Experiment gives BaZn2As2 (tetragonal ThCr2Si2-type (beta), I4/mmm) a band gap of 0.23 eV (ceramic, four-probe dc conductivity). At the HSE06 level, trigonal BaZn₂As₂ (P3̄m1) shows a calculated band gap of 0.95 eV.
According to HSE06, orthorhombic Fe₃CoNi₂Zn₂N₂ (Fmmm) has a calculated band gap of 0.00 eV.
According to HSE06, rhombohedral magnesium gallium sulfide (MgGa₂S₄) (R3m) has a calculated band gap of 1.74 eV.
According to HSE06, monoclinic K₂Li₂PaSe₄ (C2/m) has a calculated band gap of 2.24 eV.
According to LDA, tetragonal Cd₂GeSiAs₄ (I4̄) has a calculated band gap of 0.00 eV.
According to HSE06, trigonal Y₂CF₂ (P3̄m1) has a calculated band gap of 1.95 eV.
At the r2SCAN level, cubic LiNi₄Be₃ (Im3̄m) shows a calculated band gap of 0.00 eV.
According to PBEsol, SrPd3Cu2 (P6/mmm) (on the lattice of SrPd3Au2) has a calculated band gap of 0.00 eV.